First-principles data

crystal & symmetry & case & functional & ΔE$_f$ [eV atom⁻¹] & lab value \\
\hline
intermetallic Ag$_3$AuIn & Pnma & - & r2SCAN meta-GGA & -0.1 & - \\
In6As10O23 & Cm & - & r2SCAN+rVV10 & -1.5 & - \\
hafnium osmium oxide (Hf$_7$OsO$_{16}$) & Fm$\bar{3}$m & - & r2SCAN0 & -3.4 & - \\
intermetallic Cr$_3$Ga & Fm$\bar{3}$m & - & r2SCAN meta-GGA & -0.1 & Cr3Ga (Pm-3n): formation enthalpy -47.1 kJ/mol, or -0.122 eV per atom (by high-temperature direct synthesis calorimetry) \\
Nb2Sn & P63/mmc & - & r2SCAN meta-GGA & -0.1 & - \\
samarium copper oxide (SmCuO$_3$) & R$\bar{3}$c & - & r2SCAN+U & -2.2 & - \\
copper aluminum bromide (CuAl$_2$Br$_8$) & C2/m & - & r2SCAN+U+rVV10 & -1.0 & - \\
lithium rhodium oxide (Li$_2$RhO$_3$) & Fddd & - & r2SCAN meta-GGA & -1.6 & - \\
strontium gold oxide (Sr$_3$Au$_2$O$_4$) & P2$_1$/c & - & r2SCAN meta-GGA & -2.1 & - \\
intermetallic Sr$_3$Ag & Cmcm & - & r2SCAN meta-GGA & -0.1 & - \\
Zn3SiGe2P6 & C2 & - & DFT-LDA & -0.2 & - \\
MgCuAgSnTe$_4$ & P2 & 2 + 2 superlattice & GGA-PBEsol & -0.3 & - \\